DFT results

We ran HSE06 on SmCrO3 [Pnma] (remark: 4f moments left out) and found that its sizes of the largest moments within atomic spheres (Cr) is 2.41 μB.

We ran r2SCAN+U on LuMoO₄ [C2/c] and found that its bulk modulus is 175 GPa.

We ran r2SCAN on a (101)-oriented ordered Ba₂.₅Ca₀.₅Mg₂ surface [P4/mmm] (12.6 Å film) and found that its surface energy is 0.50 J/m².

When Y₂Ni₄GeSi₃ [P4̄m2] is calculated with r2SCAN, the states at the Fermi level is 0.48 per eV per atom.

We ran r2SCAN with HSE06 band edges on c-BN(001) contacted by YGa (remark: this method failed its lab check) and found that its electron barrier is 2.84 eV and its hole barrier is 2.94 eV.

We ran HSE06 on Mn₃O₂F₄ [C2] and found that its sizes of the largest moments within atomic spheres (Mn) is 4.09 μB and its sizes of the largest moments within atomic spheres (F) is 0.11 μB.

When TaZrSe2 [P63/mmc] is calculated with HSE06 (remark: without LO-TO splitting), the highest zone-center phonon is 297 cm⁻¹.

We ran RPA+ on HSE06's orbitals on oxygen diffusion via vacancies in β-Ga₂O₃ (charge state +2) (remark: not checked against measurements) and found that its migration barrier (one hop, over the third shortest distance, 2.81 Å) is 2.03 eV.

When the WB(001)/YF₃(010) interface is calculated with r2SCAN+rVV10, the shortest distance across is 2.50 Å and the interface dipole is 0.55 eV.

When ZnIn₂Ga₆ [P2/m] is calculated with r2SCAN, the mean Bader basin volume (Zn) is 15.2 Å³, the mean Bader basin volume (In) is 23.2 Å³ and the mean Bader basin volume (Ga) is 19.2 Å³.

We ran r2SCAN+rVV10 on a (010)-oriented InGaSe₃ surface [Cm] and found that its surface ionization energy is 5.93 eV.

We ran r2SCAN+U+rVV10 on CoBr2·2H2O [C2/m] and found that its magnetic moment is 0.00 μB per atom.

When Fr4KP4 [Cm] is calculated with r2SCAN+rVV10 shifted to the HSE06 gap, the calculated onset above band gap is 0.22 eV, the onset of direct absorption at 10 per μm is 0.79 eV, the direct absorption at 589 nm is 9.9 per μm and the efficiency of an ideal solar cell 0.5 μm thick by direct absorption is 14.3 %.

When the TaN(101̄0) (P6̄m2)/cubic CsPbBr₃(100) interface is calculated with r2SCAN+rVV10, the shortest distance across is 3.19 Å and the interface dipole is 0.48 eV.

We ran r2SCAN+rVV10 on C₇H₁₄N₄O₃ [P1̄] and found that its electron effective mass is 2.40 electron masses.

When BiSn₂Cl₇ [C2/c] is calculated with r2SCAN+rVV10, the energy above hull is 56 meV/atom, the cohesive energy is 3.03 eV/atom, the density is 4.13 g/cm³ and the formation energy with spin-orbit coupling is -1.121 eV/atom.

We ran M11 on Ge4S2SeTe [Cm] and found that its calculated band gap is 4.63 eV.

When free holes in BaSn [Cmcm] is calculated with r2SCAN+SOC (remark: The undoped crystal's own electrons and holes change the coefficient by 10 μV/K or more up to 10²⁰ per cm³ at 300 K, up to 10²⁰ at 600 K and up to 10²¹ at 900 K, and the second set's often at heavier doping and lower temperature too. Those values, of which some even have their sign reversed, hang on the overlap, and on giving electrons and holes the same relaxation time. r2SCAN can close a real gap. HSE06 gives these bands no gap), the Seebeck coefficient at 300 K (doping 1e+18 per cm³) is -5 μV/K, the Seebeck coefficient at 300 K (doping 1e+19 per cm³) is -4 μV/K, the Seebeck coefficient at 300 K (doping 1e+20 per cm³) is -3 μV/K and the Seebeck coefficient at 300 K (doping 1e+21 per cm³) is 7 μV/K.

We ran revTPSS on ZnAl₂O₄ spinel [Fd3̄m] and found that its elastic constant C33 is 284 GPa, its elastic constant C44 is 136 GPa and its elastic constant C66 is 136 GPa. In the lab, ZnAl2O4 (Fd-3m) shows a C44 of 139 GPa (spinel, single crystal, 298 K, Brillouin scattering).

When TiMo₃S₅Se₃ [P3m1] is calculated with rVV10, the density is 5.151 g/cm³, the mean distance to the nearest neighbour is 2.492 Å, the lattice constant a is 3.338 Å, the lattice constant c is 24.48 Å and the mean distance from the Mo site to its 6 nearest neighbours is 2.504 Å.

We ran r2SCAN on NaBaScSi2O7 [P21/m] and found that its energy above hull is 0.0 meV/atom, its cohesive energy is 6.23 eV/atom and its density is 3.87 g/cm³.

When Y₂MgZn₄Al₃ [P4̄m2] is calculated with r2SCAN, the field gradient Vzz (Y) is 4.01 ×10²¹ V/m², the field gradient's asymmetry (Y) is 0.53, the field gradient Vzz (Mg) is -0.51 ×10²¹ V/m², the field gradient's asymmetry (Mg) is 0.00, the quadrupole coupling size (Mg) is 2.45 MHz and the highest NQR line (Mg) is 0.735 MHz.

We ran r2SCAN on Sr₃Ni₄Ga₄ [I4̄3m] and found that its quadrupole coupling size (Ni) is 1.75 MHz, its highest NQR line (Ni) is 0.874 MHz, its field gradient Vzz (Ga) is -9.10 ×10²¹ V/m², its field gradient's asymmetry (Ga) is 0.00, its quadrupole coupling size (Ga) is 37.6 MHz and its highest NQR line (Ga) is 18.8 MHz.

We ran HISS+SOC on a (100)-oriented In₂GaAsSb₂ surface [I4̄m2] (11.0 Å film) and found that its calculated smallest direct gap is 1.142 eV.

When Cd₂Mg₃S₂Te₃ [R3m] (+2% biaxial strain in the (0001) plane) is calculated with HISS, the calculated smallest direct gap is 1.904 eV, the energy relative to the unstrained cell is 5.924 meV/atom and the mean in-plane stress, positive in tension is 1.566 GPa.

We ran vdW-DF3-opt2 on Ni2In-type MnPtGa (remark: in its own antiferromagnetic order) and found that its magnetic moment is 0.00 μB per atom. In experiments on it, the saturation moment per atom is 1.1 μB (single crystal, 2 K, SQUID-VSM magnetometry).

We ran r2SCAN+rVV10 on glassy SbTe (atomic ratio Sb:Te = 49:51) (remark: a learned potential made the glass; its conductivities tend to be high) and found that its Cahill-Pohl minimum thermal conductivity at 300 K is 0.24 W/(m K), its Cahill-Pohl minimum thermal conductivity at high temperature is 0.24 W/(m K), its longitudinal speed of sound is 2.27 km/s and its transverse speed of sound is 1.21 km/s.

When Sr₂Zn₂Ge [C2/m] is calculated with r2SCAN, the nearest neighbours (Zn–Zn) is 2.54 Å, the nearest neighbours (Zn–Ge) is 2.56 Å, the nearest neighbours (Sr–Zn) is 3.22 Å and the nearest neighbours (Sr–Ge) is 3.25 Å.

We ran r2SCAN on V₁₂NiSn₃ [Pmmm] and found that its electrons per atom (filled shells, Sn 5p) is 3.3 and its band centre from the Fermi level (filled shells, Sn 5p) is -3.53 eV.

We ran r2SCAN on NiPt [P6̄m2] and found that its mean Bader basin volume (Ni) is 10.6 Å³ and its mean Bader basin volume (Pt) is 16.0 Å³.

When a (210)-oriented NbCoSi surface [Pnma] (Si-terminated, with Nb beneath) is calculated with r2SCAN, the surface energy is 2.68 J/m².

When O migration by the vacancy mechanism in monoclinic AlNbO4 [C2/m] (charge: -2, path: the easiest) is calculated with r2SCAN on a learned potential's paths, the migration barrier is 0.84 eV.